Compound  Space group  Case  Method  Remark  Result  measured
rhombohedral AlCrO2  R-3m  -  r²SCAN+U  -  volume 10 Å³/atom  -
wurtzite CdSe  P6_3mc  at a pressure of 1.5 GPa  DFT-PBEsol  -  change in cell volume -2.660 %  -
hexagonal CrF3  P6_3/mmc  -  DFT-PBE  -  ρ 2.88 g/cc; ΔE vs. competing phases 72 meV per atom; cohesive energy 4.47 eV/atom  CrF3 (R-3c): density 3.8 g/cm³ (288 to 298 K), cohesive energy 4.35 eV per atom (heats of formation)
trigonal MgBe2N2  P-3m1  -  GW (G₀W₀@PBE)  -  calculated smallest direct gap 6.732 eV  -
trigonal CaMg2Bi2  P-3m1  -  DFT-PBEsol  -  Debye characteristic temperature from elastic data 219.3 K  -
Pt  Fm-3m  +3.6% shear strain between [110] and [001]  BLYP  -  calculated bandgap energy 0.0 eV  unstrained Pt (Fm-3m): band gap 0 eV (a metal, no gap)
cubic ReO3  -  (111) in-plane biaxial strain of -2%  AM05  -  mean Fermi velocity ⟨vF⟩ 8.990 10⁵ m/s; strain energy Es 10.53 meV per atom; mean biaxial stress (tension positive) -6.356 GPa  -
Ca2CdP2  Cmc21  -  DFT-r2SCAN  without LO-TO splitting  ω_max(Γ) 295 1/cm  -
Sc7As3  P63mc  -  DFT-PBE  -  maximum local magnetic moment 0.10 μB; magnetization 0.04 T; abs((N_↑ − N_↓)/(N_↑ + N_↓)) at EF 20 %; min(E_non-FM) − EFM 3 meV per magnetic atom  -
Na2InReO6  P21/c  -  DFT-r2SCAN  -  G-modulus 70 GPa; elastic modulus 175 GPa  -
double perovskite Ba2InSbO6  -  -  DFT-r2SCAN  -  formation energy from the elements -2.5 eV/atom  -
monoclinic YAuH2O4  Pm  -  DFT-r2SCAN  -  N(E) within ~0.4 eV of EF 0.288 states/eV per atom  -
monoclinic Rb2TeO3  C2/m  -  DFT-r2SCAN  -  volume 23 Å³/atom  volume 22.73 Å³/atom (diffraction)
PaNH2  Fm-3m  -  DFT-r2SCAN  -  volume 9 Å³/atom  -
rhombohedral HfSn(BO3)2  R-3  -  DFT-r2SCAN  -  net magnetic moment μ 0.0 μB/atom  -
Bi(TeO3)F  P21/c  -  r²SCAN, of the electrons alone, at long wavelengths  -  birefringence 0.238; refraction index 2.137  -
NaPdCd2  Fm-3m  -  DFT-r2SCAN  -  solar absorption efficiency of a flat surface 20 %; LSPR quality factor −ε′/ε″ (λ = 633 nm) 1.52; 633 nm reflectivity 76 %; light transmittance τv of a layer of thickness 10 nm under daylight illumination 40 %; polarization-dependent reflectance difference (633 nm) 0 points; plasma frequency anisotropy ωp,mid/ωp,max along the principal axes 1  -
orthorhombic SiH3Cl  Cmc2_1  -  a learned potential, harmonic, on a structure that the potential relaxed and DFT didn't  -  lowest zone-center optical phonon frequency (MLIP, imaginary shown as negative) 55 1/cm; highest Γ-point phonon frequency without LO-TO splitting (machine-learning potential) 2317 1/cm; MLIP-predicted frequency of the softest cell-doubling mode (negative for an unstable mode) 28 1/cm; frequency of the most unstable phonon mode with a machine-learned interatomic potential (negative, or 0 if all modes are stable) 0 1/cm; MLIP maximum phonon frequency 2322 1/cm; MLIP-predicted mean phonon wavenumber 811 1/cm  -
Sr2HgWO6  C2/m  -  DFT-r2SCAN  -  conduction-band density of states effective mass 0.43 m_0; lightest principal electron mass 0.41 m_0; m*e along the heaviest axis 0.49 m_0; CB to CB+1 separation ΔE at the CBM k-point 1.31 eV; valence-band DOS effective mass 1.62 m_0; minimum eigenvalue of the hole effective-mass tensor 0.54 m_0  -
tetragonal Ru2RhPt  P4mm  -  DFT-r2SCAN  -  N(E) within ~0.2 eV of EF 1.060 states/eV per atom; mean Fermi velocity ⟨vF⟩ 5.011 10⁵ m/s; Voigt–Reuss–Hill shear modulus 171.0 GPa; E_VRH 431.8 GPa; elastic stiffness constant C11 595.8 GPa; elastic stiffness constant C12 113.7 GPa  -
tetragonal Li2Ni2Si  I4_1/amd  -  DFT-r2SCAN  -  ρ 4.16 g/cc; cohesive energy 3.43 eV/atom; electronic DOS g(EF) 0.477 per eV per atom  -
cubic Rb2CuRhCl6  Fm-3m  -  HSEsol  -  net magnetic moment μ 0.0 μB/atom  -
orthorhombic CsRbPt  Pnma  -  DFT-PBE  -  formation energy from the elements 0.0 eV/atom  -
tetragonal LiSr2CoN2  P4_2/mnm  neutral point defect V_N, 24-atom simulation cell  DFT-PBE  -  total magnetization of the cell 7 μB; largest atomic spin magnetic moment 1.544 μB  -